First-principles data

Compound & Symmetry & Case & Method & Remark & Net moment [μB/atom] & observed \\
\hline
CoNa5O2Se & P4/mmm, no. 123 & - & r2SCAN & - & 0.0 & - \\
orthorhombic barium lanthanum nickel oxide BaLa$_3$Ni$_2$O$_8$ & Amm2, no. 38 & - & r2SCAN+U & - & 0.2 & - \\
monoclinic MnK$_2$Sb$_2$Se$_6$ & C2/m, no. 12 & - & r2SCAN+rVV10 & - & 0.3 & - \\
rhombohedral Zr$_{12}$YC$_8$O$_8$ & R$\bar{3}$m, no. 166 & - & r2SCAN & - & 0.0 & - \\
triclinic silver magnesium molybdenum oxide Ag$_6$MgMo$_{10}$O$_{33}$ & P1, no. 1 & - & r2SCAN+U & - & 0.0 & - \\
orthorhombic cesium silver fluoride Cs$_2$AgF$_4$ & Cmce, no. 64 & - & rVV10 & in its own antiferromagnetic order & 0.0 & saturation moment per atom 0.1286 μB (saturation magnetization) \\
tetragonal iron zinc silicide Fe$_2$ZnSi & P4/mmm, no. 123 & +1.5% uniaxial deformation along [001] & TPSS & - & 0.4 & - \\
α-VSr$_2$O$_4$ & - & - & SCAN & the magnetic order is undecided & 0.1 & - \\
monoclinic yttrium ruthenium oxide Y$_2$RuO$_6$ & C2/c, no. 15 & - & r2SCAN & - & 0.0 & - \\
trigonal Fe$_2$NiI$_6$Br$_2$ & P$\bar{3}$, no. 147 & - & r2SCAN+U+rVV10 & - & 0.7 & - \\
orthorhombic intermetallic LaFeAl$_4$ & Pmma, no. 51 & - & r2SCAN & - & 0.0 & - \\
Rb4KMg3F12 & Im-3m & - & r2SCAN & - & 0.1 & - \\
SrNi3As3 & Pm-3n & - & r2SCAN & - & 0.0 & - \\
Cr4GaAlC2 & P-6m2 & - & r2SCAN & - & 0.0 & - \\
orthorhombic sodium cobalt rhodium boride Na$_2$CoRh$_4$B$_4$ & Fmmm, no. 69 & - & r2SCAN & - & 0.0 & - \\
cubic MnBa$_2$TeO$_6$ & Fm$\bar{3}$m, no. 225 & - & BEEF-vdW & not the ground state & 0.5 & - \\